First-principles data

HSE06+SOC predicts that negative charge carriers (e⁻) in thallium tetrafluoroaluminate [I4/mcm, tetragonal] has a thermopower at 600 K for a doping level of 1e+18 cm⁻³ of -641 μV/K, a thermopower at 600 K for a doping level of 1e+19 cm⁻³ of -443 μV/K, a thermopower at 600 K for a doping level of 1e+20 cm⁻³ of -251 μV/K and a thermopower at 600 K for a doping level of 1e+21 cm⁻³ of -94 μV/K.
r2SCAN predicts that TaFe6Al5 [P2/m, monoclinic] has an enthalpy of formation of -0.19 eV/atom.
PBEsol predicts that Mn substituting for Fe in MgHfFe4 [F-43m] (1 in 16) has an electronic density of states near the Fermi level (within about 0.4 eV) of 0.877 states/eV per atom, an electron spin polarization in an energy window around EF of 4.31 %, a M_tot per cell of 21.14 μB and a maximum site-projected spin moment of 1.635 μB.
r2SCAN predicts that Ba2Pt4In3Bi [P-4m2, tetragonal] has a bare Drude plasma energy of 3.80 eV, a smallest principal value of unscreened ħω_p of 1.97 eV, a first (lowest) plasmon energy of 10.54 eV, a LSPR quality factor −ε′/ε″ (λ = 633 nm) of 0.91, an opaque-surface solar absorptance α_sol of 37 % and a visible transmittance T_vis at a film thickness of 10 nm of 39 %.
r2SCAN+D3(BJ) gives BeAg2TiSe4 [I-42m] (on the lattice of BeAg2TiS4) a lowest Γ-point phonon frequency excluding acoustic modes (imaginary reported as negative) of -43.77 cm⁻¹.
rev-vdW-DF2 gives stannous sulfide [P2_1/m, monoclinic] (-2% biaxial strain in the (001) plane) a volume of 23.6 Å³/atom. Measurements on unstrained SnS (Pnma) find a volume of 24.31 Å³/atom (diffraction).
r2SCAN+rVV10 predicts that Cs3GaAs2 [P21/c] has an electron effective mass along b of 0.26 m_e, a me* at 6° from the ab-plane normal of 0.27 m_e and an electron effective mass in a direction tilted 6 degrees from the a axis of 0.43 m_e.
r2SCAN+rVV10 gives CuAlCr4Te8 [F-43m] (at 600 K) a median MFP of heat-carrying phonons of 64 nm, a median group velocity of heat-carrying phonons of 2.0 km s⁻¹ and a κ-weighted median phonon relaxation time of 27 ps.
r2SCAN+SOC predicts that hole carriers in Al2SnO5 [Cmcm, orthorhombic] has a thermopower at 300 K for a doping level of 1e+18 cm⁻³ of 775 μV/K, a thermopower at 300 K for a doping level of 1e+19 cm⁻³ of 576 μV/K, a thermopower at 300 K for a doping level of 1e+20 cm⁻³ of 379 μV/K and a thermopower at 300 K for a doping level of 1e+21 cm⁻³ of 187 μV/K.
r2SCAN+rVV10 predicts that Gd3CBr5 [P-1] has an energy above the convex hull of 0.0 meV atom⁻¹, an atomisation energy per atom of 4.90 eV/atom and a density of 5.78 g cm⁻³.
r2SCAN+rVV10 with HSE06 band edges gives a nitrogen vacancy defect in CdCON2H4Cl2 [P-1, triclinic] (site 2i at 0.23 0.84 0.42, in equilibrium with the phases into which the crystal would decompose) (remark: further charges may be stable) a formation energy (EF = Eg/2) of 1.66 eV.
r2SCAN+rVV10 predicts that 1L-PdS2 supported on NbN (100) (remark: the sheet didn't stay whole) has an interlayer distance of 2.507 Å and a WF of the contact of 3.125 eV.
r2SCAN+rVV10 with HSE06 band edges predicts that a GdVO4 (110)/ZnO (10-10) stack (remark: 4f levels left out) has a barrier height for holes going from GdVO4 to ZnO of -1.57 eV and a barrier height for electrons going from ZnO to GdVO4 of 0.365 eV.
PBEsol gives Ba2AsTaO6 [Fm-3m, cubic] (remark: doubtful: two programs disagree under PBEsol) a lowest Γ-point phonon frequency excluding acoustic modes (imaginary reported as negative) of -154.1 cm⁻¹.
HSE06 predicts that C10H8N2S2 [P2_1/c, monoclinic] has a calculated Eg of 3.61 eV.
r2SCAN predicts that Na2Ba3Zr(PO4)4 [P-3, trigonal] has a density of 3.88 g cm⁻³, an energy above the lowest-energy combination of other phases of 12 meV atom⁻¹ and an atomisation energy per atom of 5.76 eV/atom.
HSE06 gives Li4CeSm3S8 [R-3m, rhombohedral] (remark: 4f levels left out) a calculated Eg of 2.51 eV.
r2SCAN+rVV10 with HSE06 band edges gives lanthanum replacing strontium in Sr3AlAs3 [Cmce, orthorhombic] (site 16g at 0.18 0.19 0.87, in the growth that favours it most) (remark: further charges may be stable) a formation energy (EF = Eg/2) of 0.24 eV.
r2SCAN gives La2NiAs2 [P6_3/mmc, hexagonal] a main component Vzz of the EFG tensor at La of -2.13 ×10²¹ V/m², a quadrupole asymmetry parameter for lanthanum of 0.00, a magnitude of e²qQ/h at the La site of 10.6 MHz, a highest La NQR frequency of 2.27 MHz, a main component Vzz of the EFG tensor at Ni of 5.96 ×10²¹ V/m² and a quadrupole asymmetry parameter for nickel of 0.00.
r2SCAN+rVV10 gives SnGeS2 [Pmc2_1, orthorhombic] (at 600 K) a median speed of heat-carrying phonons along the highest-κ direction of 1.5 km s⁻¹ and a median lifetime of phonons carrying heat along the best-conducting direction of 3.0 ps.
r2SCAN gives NbPdB [Cmcm, orthorhombic] an imaginary part of the interband dielectric function at 0.5 eV of 39, an imaginary part of the interband dielectric function at 0.75 eV of 34, an imaginary part of the interband dielectric function at 1 eV of 30, an imaginary part of the interband dielectric function at 1.25 eV of 29, an imaginary part of the interband dielectric function at 1.5 eV of 26 and an imaginary part of the interband dielectric function at 2 eV of 27.
r2SCAN gives Tb5Zn4In [P4/mmm] (remark: 4f moments left out; the magnetic order is undecided) a largest atomic magnetic moment of 0.07 μB, a saturation magnetisation μ_0M_s of 0.00 T, a modulus of the electron spin polarization P(EF) of 3 % and an energy of the lowest non-ferromagnetic order relative to the ferromagnetic state of 2 meV per magnetic atom.
r2SCAN gives HfCrAl5 [P4/mmm, tetragonal] a Fermi-level DOS projected onto Hf 5d orbitals (per eV per Hf atom) of 0.61, a Fermi-level DOS projected onto Cr 3d orbitals (per eV per Cr atom) of 0.71 and a Fermi-level DOS projected onto Al 3p orbitals (per eV per Al atom) of 0.20.
diffusion Monte Carlo on cohesion (with LDA's fixed nodes, against r2SCAN) predicts that MgBe8P6 [P2/m, monoclinic] has a DMC correction to E_coh of -0.27 eV/atom.
HSE06 predicts that praseodymium replacing strontium in tetragonal strontium magnesium molybdenum oxide (remark: further charges may be stable; 4f levels left out) has a (+/0) level relative to the valence band maximum of 3.17 eV and a (+/0) level's depth below the conduction band minimum of 0.37 eV.
r2SCAN+rVV10 gives P-6m2 NbN(10-10) on I-42m Cu2HgSiTe4(001) (remark: this method failed a lab check: work of separation) an ideal work of separation of 0.645 J/m².
r2SCAN gives VCo3Ni4 [I4/mmm, tetragonal] a volume of 10.8 Å³/atom.
Boltzmann equation in PET-MAD, on a structure that the potential relaxed and DFT didn't predicts that Sr3HgHf2ZrTiO12 [P1, triclinic] (temperature: 300) has an average lattice thermal conductivity at 300 K from the Boltzmann transport equation with a machine-learned potential of 1.58 W/(m·K), a lattice contribution to the thermal conductivity at 300 K, maximum over all directions (Boltzmann transport, machine-learnt potential) of 1.66 W/(m·K), a κL along the lowest-κ direction at 300 K (MLIP, BTE) of 1.50 W/(m·K), a lattice thermal conductivity anisotropy ratio κ_max/κ_min at 300 K (BTE, machine-learned potential) of 1.11, an average isotopically pure lattice thermal conductivity at 300 K (BTE, machine-learning potential) of 1.58 W/(m·K) and a MLIP-predicted mean relative line width of the phonon modes at 300 K from the Peierls-Boltzmann equation of 4.27 %.
r2SCAN shifted to the HSE06 gap gives Sr2MnMoN4 [Pmmn, orthorhombic] a calculated absorption onset relative to the band gap of 0.49 eV, a direct absorption edge (α = 10 μm⁻¹) of 2.87 eV, a direct absorption coefficient at 589 nm of 0.00 per μm and a η_max of an ideal 0.5 μm thick solar cell (direct transitions only) of 12.6 %.
r2SCAN predicts that Ta3Nb5 [P4/mmm, tetragonal] has a resistivity–mean free path product along the worst axis of 5.25 ×10⁻¹⁶ Ω m².
r2SCAN gives CaGeIrO5 [C2/c, monoclinic] a largest magnetic moment from the spin density integrated over an atomic sphere of 0.20 μB, a mean spin-splitting energy over the uppermost 1 eV of the occupied bands of 0.033 eV, a splitting between spin-up and spin-down bands averaged over the bottom 1 eV of empty states of 0.016 eV and an altermagnetic stabilisation energy, min E_other − min EAM of -0.2 meV per magnetic atom.
r2SCAN+rVV10 predicts that Y5InSe4 [I4/m] has a volume of 24.9 Å³/atom.